Computed values

| formula | symmetry | system | theory | result | expt. |
|---|---|---|---|---|---|
| IrSeI | No. 12 | - | optB86b-vdW | crystal density 8.80 g/cm3; E_hull (compound itself excluded from the hull) 70 meV per atom | - |
| ilmenite-type lithium tantalate | - | - | r²SCAN | net magnetic moment μ 0.00 Bohr magnetons per atom | - |
| CrN | P63/mmc | no spin | GGA-PBE | bulk modulus 351 GPa | CrN (Pnma): bulk modulus = 262 GPa (powder, 295 K, synchrotron XRD in a diamond-anvil cell) |
| WIrB6 | R3m | - | GGA-PBE | heat of formation -0.01 eV per atom | - |